Simulation summary

| formula | symmetry | case | measured | method | theoretical electronic band gap [eV] |
|---|---|---|---|---|---|
| PbSbO₂I(110) surface | P2₁/m, #11 | film thickness 11.0 Å | bulk PbSbO2I (alloy, I4/mmm): band gap 2.48 eV (UV/Vis diffuse reflectance) | HSEsol | 3.16 |
| Pb₄GeS₅ | I4, #79 | -2.4% isotropic strain within the (001) plane | - | DFT-HSE06 | 1.00 |
| ordered In₀.₇₅Al₀.₂₅As | P4̄3m, #215 | - | - | GW (G0W0 from r²SCAN) | 1.10 |
| Ba₃GeTe | Pnma, #62 | - | - | DFT-HSE06 | 0.00 |